DFT results

monoclinic Mn$_{5}$TiO$_{12}$ (C2/m, no. 12) by r²SCAN+U+rVV10 → atomic volume 10.6 Å^3/atom
trigonal LaYPd$_{2}$Ga$_{2}$ (P$\bar{3}$m1, no. 164) by r²SCAN+rVV10 → atomic volume 21.1 Å^3/atom
tetragonal Ir$_{3}$Co$_{4}$Rh (P4mm, no. 99) by SevenNet-0 (machine-learned potential) → atomic volume 12.6 Å^3/atom
tetragonal V$_{5}$W$_{4}$Zn (P4/mmm, no. 123) by r2SCAN → atomic volume 14.3 Å^3/atom
phase III potassium nitrate by SCAN → atomic volume 14.8 Å^3/atom [expt.: volume 15.04 Å³/atom (123 K, diffraction)]
monoclinic Co$_{4}$InO$_{8}$ (Cm, no. 8) by r²SCAN+U → atomic volume 10.5 Å^3/atom
Zn2Ni12CuAg (Cmmm) by PET-OMat-S (machine-learned potential) → atomic volume 11.5 Å^3/atom
tetragonal La$_{2}$Pt$_{3}$Ga$_{4}$Sn (P$\bar{4}$m2, no. 115) by r2SCAN → atomic volume 20.4 Å^3/atom
tetragonal HfVSi (P4/nmm, no. 129) by r2SCAN → atomic volume 15.8 Å^3/atom
monoclinic Pb$_{4}$Sn$_{4}$Se$_{2}$Te$_{5}$S (C2/m, no. 12) by CAM-B3LYP → atomic volume 32.4 Å^3/atom
orthorhombic WCuAl (Fmmm, no. 69) by SevenNet-0 (machine-learned potential) (remark: doubtful: it relaxed to a cell whose proportions differ from the given one's by over 8%) → atomic volume 14.7 Å^3/atom
rhombohedral HgZnSSe (R3m, no. 160) by LDA → atomic volume 23.2 Å^3/atom
TlTaF6 (R-3) by HSE06 → atomic volume 26.8 Å^3/atom
Sr2AlNbO6 (Fm-3m), +1.5% biaxial strain in the (001) plane by PET-OMat-S (machine-learned potential) → atomic volume 12.5 Å^3/atom
FeUCl6 (C2/m) by r²SCAN+U+rVV10 → atomic volume 26.0 Å^3/atom
C21H15FO2S (P21) by r²SCAN+rVV10 → atomic volume 9.6 Å^3/atom